According to r2SCAN+rVV10, lithium hexafluoroplatinate(IV) in #136 has a formation energy of -2.37 eV atom⁻¹.

At the DFT (PBEsol) level, CaBa3 in Pm-3m (remark: doubtful) shows an average band velocity magnitude at EF of 2.054 10⁵ m/s.

According to HSEsol, Ag2HgBr4 in I-4 has a calculated min. direct gap of 2.32 eV, a density of 5.62 g/cm³ and an energy relative to competing phases of 5 meV per atom.

According to r2SCAN+rVV10, CrNaCs2Cl6 in #225 has a formation energy of -2.08 eV atom⁻¹.

At the DFT (PBEsol) level, 2H-silicon carbide in #186 (under biaxial strain of -0.8% in the (0001) plane) shows a ΔE vs. the undeformed cell of 2.570 meV per atom and an average of the two in-plane principal stresses (tension taken as positive) of -4.973 GPa.

At the DFT (r2SCAN) level, Pt5ThSi in #166 shows a net spin moment of 0.00 μB/atom.

According to r2SCAN+rVV10, Mg2SrSb2 in #164 has a hole effective mass in the heaviest direction of 0.51 m_e, a splitting between the top two valence bands at the VBM of 0.01 eV, a minimum CB to CB+1 separation ΔE_min around the CBM of 1.14 eV, a minimum splitting between the top two valence bands near the VBM of 0.00 eV, an energy of the lowest opposite-spin conduction state above the conduction band minimum of 0.00 eV and a splitting between the spin-up and spin-down valence band maxima of 0.00 eV.

At the DFT (r2SCAN) level, ScYS in #129 shows a density of 3.99 g/cm³, an energy relative to competing phases of 8 meV per atom, a cohesive energy per atom of 5.20 eV atom⁻¹ and a DOS at EF of 0.88 per eV per atom.

At the DFT (r2SCAN) level, thallium molybdate in #70 shows a formation energy of -1.66 eV atom⁻¹.

Measurements on unstrained BP (F-43m) find a Debye temperature of 985 K. According to DFT (PBEsol), cubic boron phosphide (ε_[111] = -2.4%, uniaxial) has a longitudinal sound speed in the polycrystalline material of 11.50 km/s, a shear sound speed (polycrystalline) of 7.393 km/s and a θD from the mean sound velocity of 1076 K.

At the DFT (r2SCAN) level, ThTe2I2 in C2/m shows a hole effective mass in the heaviest direction of 37.98 m_e, a splitting between the top two valence bands at the VBM of 0.41 eV, a minimum CB to CB+1 separation ΔE_min around the CBM of 0.89 eV, a minimum splitting between the top two valence bands near the VBM of 0.25 eV and an average in-plane hole effective mass (r2SCAN) of 1.58 m_e.

According to DFT (r2SCAN), Cu3FeC4N4 in #8 has a density of 3.24 g/cm³, an energy relative to competing phases of 436 meV per atom and a cohesive energy per atom of 5.09 eV atom⁻¹.

According to PET-MAD corrected by r2SCAN, by classical dynamics, Li6Al2GeO8 in P-1 (element: Li, temperature: 600, vacancies: 2) has a base-10 logarithm of the lithium tracer diffusivity D* (or its upper bound) at 600 K and 2% vacancies on the Li sublattice, by MD using a DFT-corrected machine-learning potential of -6.06 cm²/s, a log Li-ion conductivity (or upper bound) at 600 K with 2% Li vacancies of -0.55 log₁₀ of S/cm and an Arrhenius barrier E_act for Li diffusion at a vacancy fraction of 2% on Li sites, by MD with a DFT-corrected force field of 0.32 eV.

According to DFT (r2SCAN), Pt3Ru3U2 in #166 has a largest local moment of 1.03 Bohr magnetons, a magnetization of 0.08 T, an absolute spin polarisation at the Fermi level of 50 % and a ferromagnetic stabilization energy relative to the lowest competing magnetic order of 11.4 meV per magnetic atom.

At the hybrid DFT (HSE06) level, magnesium nitrate in #205 shows a calculated E_gap of 5.97 eV.

According to DFT (r2SCAN), HfTe in #129 has a formation energy of -0.78 eV atom⁻¹.

At the DFT (r2SCAN) level, Ti2BC in #166 shows a density of 4.59 g/cm³, an energy relative to competing phases of 46 meV per atom, a cohesive energy per atom of 6.73 eV atom⁻¹ and a DOS at EF of 0.35 per eV per atom.

According to DFT (r2SCAN), Tl3SbS4 in #217 has an ε∞ of 6.83.

At the HSE06+D3(BJ) level, GaBP2 in #115 shows a calculated E_gap of 1.19 eV.

According to PET-OMAD-S (machine-learned potential), ordered Hf0.5Zr0.5NiSn in #115 has a shear sound speed (polycrystalline) of 2.744 km/s and a θD from the mean sound velocity of 343.4 K.

In the lab, unstrained GaP (zincblende, F-43m) shows a smallest direct gap of 2.78 eV (300 K, at zone centre). According to HSE06@PBE, 3C-gallium phosphide (under biaxial strain of +1.6% in the (001) plane) has a calculated minimum direct energy gap of 2.519 eV.

At the r2SCAN+U level, Ti2Ni3LiO9 in #1 shows a largest local moment of 1.59 Bohr magnetons, a magnetization of 0.24 T and a ferromagnetic stabilization energy relative to the lowest competing magnetic order of 6 meV per magnetic atom.

In the lab, CoBaF4 (Cmc21) shows a density of 4.98 g/cm³ (single crystal). According to DFT (PBE), CoBaF4 in #36 has a density of 4.85 g/cm³, an energy relative to competing phases of -4 meV per atom and a cohesive energy per atom of 4.73 eV atom⁻¹.

At the DFT (r2SCAN) level, BaZnSi2O6 in C2/c shows a density of 4.74 g/cm³, an energy relative to competing phases of 58 meV per atom and a cohesive energy per atom of 5.81 eV atom⁻¹.

In experiments on unstrained CaSe (Fm-3m), the smallest direct gap is 4.9 eV. At the hybrid DFT (HSE06) level, rock-salt CaSe in Fm-3m (+2.25% uniaxial strain along [001], other dimensions held) shows a calculated minimum direct energy gap of 4.080 eV.

At the DFT (PBE) level, a (110)-oriented surface of NiPdGeSi in #25 (film 4.6 angstroms in thickness) shows a DOS near EF (about ±0.2 eV) of 0.311 states/eV per atom.

At the GLLB-SC level, Bi2Mg2Ca in #164 shows a me* of 0.07 m_e.

According to r2SCAN+D4, HfMoO7Te in #11 has a density of 5.08 g/cm³ and an energy relative to competing phases of 25 meV per atom.

At the hybrid DFT (HSE06) level, RbNaB2Cl8 in R-3m shows a calculated min. direct gap of 6.98 eV.

In experiments on Be3N2 (cubic, Ia-3), the density is 2.71 g/cm³. At the r2SCAN+rVV10 level, beryllium nitride in #115 shows a density of 2.68 g/cm³ and a cohesive energy per atom of 5.35 eV atom⁻¹.

At the DFT (PBEsol) level, IrRu in #164 shows a θD from the mean sound velocity of 442.3 K.

According to PET-MAD-S 1.6 (machine-learned potential), ordered Hf0.5Ti0.5N in #129 has an incompressibility of 228 GPa.